ordered CdTe0.5Se0.5 (space group R3m, no. 160) / r2SCAN+rVV10 and r2SCAN / mean electronic permittivity: 7.20
PdGe on AlGaAs2(001) / DFT-r2SCAN / interface energy: 0.90 J/m²
Ti2GeO6 (space group Ibam, no. 72), electrons in the conduction band / r2SCAN + SOC / Seebeck coefficient at 300 K (doping 1e+18 per cm³): -638 μV/K / Seebeck coefficient at 300 K (doping 1e+19 per cm³): -441 μV/K / Seebeck coefficient at 300 K (doping 1e+20 per cm³): -255 μV/K / Seebeck coefficient at 300 K (doping 1e+21 per cm³): -128 μV/K
TiGa3 (space group Pm-3m) / DFT-r2SCAN / states at the Fermi level per eV per atom of its element (Ti 3d): 1.21 / states at the Fermi level per eV per atom of its element (Ga 4s): 0.12 / states at the Fermi level per eV per atom of its element (Ga 4p): 0.20
LiY2Ti2O5S2 (space group Immm, no. 71) / DFT-r2SCAN / rms displacement at 298 K (Ti, a): 0.062 Å / rms displacement at 298 K (Ti, b): 0.056 Å / rms displacement at 298 K (Ti, c): 0.067 Å / rms displacement at 298 K (O, a): 0.086 Å / rms displacement at 298 K (O, b): 0.073 Å / rms displacement at 298 K (O, c): 0.082 Å
Sc6UO12 (space group R-3, no. 148) / DFT-r2SCAN / computed band gap: 2.31 eV
Ni2IrCu2Zn2 (space group C2/m) / DFT-r2SCAN / resistivity times mean free path along worst axis: 17.8 ×10⁻¹⁶ Ω m²
LiPtSbS2 (space group Pca21, no. 29) / r2SCAN+rVV10 / net moment: 0.00 μB/atom
amorphous As31Si13Se56 / r2SCAN+rVV10 (remark: a learned potential made the glass) / harmonic heat capacity (100 K): 0.223 J/(g K) / harmonic heat capacity (150 K): 0.272 J/(g K) / harmonic heat capacity (200 K): 0.299 J/(g K) / harmonic heat capacity (250 K): 0.314 J/(g K) / harmonic heat capacity (300 K): 0.324 J/(g K) / harmonic heat capacity (400 K): 0.335 J/(g K)
ScAuO2 (space group R-3m, no. 166) / DFT-PBEsol / volume: 13.5 Å³/atom
PtRhTe4 (space group P2/m, no. 10) / r2SCAN+rVV10 / permittivity at 633 nm (ε1): -0.12 / permittivity at 633 nm (ε2): 25
CsK2RhCl6 (space group Pmmn, no. 59) / r2SCAN+rVV10 / quadrupole coupling size (K): 1.83 MHz / highest NQR line (K): 0.994 MHz / field gradient Vzz (Rh): 0.49 ×10²¹ V/m² / field gradient's asymmetry (Rh): 0.92
Mg3PON3 (space group Pmn21), (110) surface / r2SCAN+rVV10 / surface ionization energy: 3.93 eV
Au3Al (space group I4/mmm, no. 139) / DFT-PBEsol / refractive index at 589 nm: 2.064 / extinction coefficient at 193 nm: 1.597
TiVGe(100) (space group P4/nmm, no. 129), 10.6 Å thick film / DFT-HSE06 / density of states within about 0.2 eV of the Fermi level: 0.594 states/eV per atom
LaY2P3 (space group Immm, no. 71) / DFT-r2SCAN / interband ε2 (0.5 eV): 2.8 / interband ε2 (0.75 eV): 7.8 / interband ε2 (1 eV): 8.7 / interband ε2 (1.25 eV): 9.0 / interband ε2 (1.5 eV): 9.2 / interband ε2 (2 eV): 9.1
FeCrTeO6 (space group P42nm, no. 102), T = 600 K / r2SCAN+U / frequency below which heat is carried (50%): 87 cm-1 / frequency below which heat is carried (90%): 209 cm-1
rock-salt CrN (space group Fm-3m) / vdW-DF2 / isotropic shear modulus: 143 GPa / isotropic Young's modulus: 351 GPa / isotropic Poisson's ratio: 0.230; vs expt.: Young's modulus = 400 GPa (298 K); CrN (Fm-3m): Poisson's ratio = 0.22 (film)
Cu2GeSeS2 (space group Cc, no. 9) / DFT-r2SCAN / elastic Debye temperature: 327.7 K
FeO (space group I4/mmm) / r2SCAN+U / largest atomic moment: 3.37 μB / magnetisation: 0.00 T / lead of parallel spins over the best other order: -59 meV per magnetic atom; vs expt.: FeO (Fm-3m): ordered moment = 4.03 μB (for Fe, for the composition Fe₀.₉₉O, at 8 K, by neutron diffraction, on a powder)
potassium cyanide (space group P1, no. 1) / r2SCAN, harmonic / lowest optical phonon at Γ (negative if imaginary) by r2SCAN: 30 cm⁻¹ / highest phonon at Γ without the LO shift by r2SCAN: 2173 cm⁻¹ / lowest phonon among the waves that double the cell (negative if imaginary) by r2SCAN: 14 cm⁻¹ / top of the phonon spectrum by r2SCAN: 2218 cm⁻¹
Sc3MgRh2 (space group P4/mmm, no. 123) / DFT-r2SCAN / permittivity at 633 nm (ε1): -4.0 / permittivity at 633 nm (ε2): 13
Ba3MgPtO6 (space group R-3c, no. 167), T = 300 K / DFT-r2SCAN / frequency below which heat is carried in 100 nm grains (50%): 72 cm-1 / frequency below which heat is carried in 100 nm grains (90%): 177 cm-1
SrN2I2 (space group C2/m, no. 12) / r2SCAN+rVV10 / field gradient Vzz (Sr): 0.88 ×10²¹ V/m² / field gradient's asymmetry (Sr): 0.10 / quadrupole coupling size (Sr): 6.52 MHz / highest NQR line (Sr): 1.09 MHz / field gradient Vzz (N): -11.5 ×10²¹ V/m² / field gradient's asymmetry (N): 0.00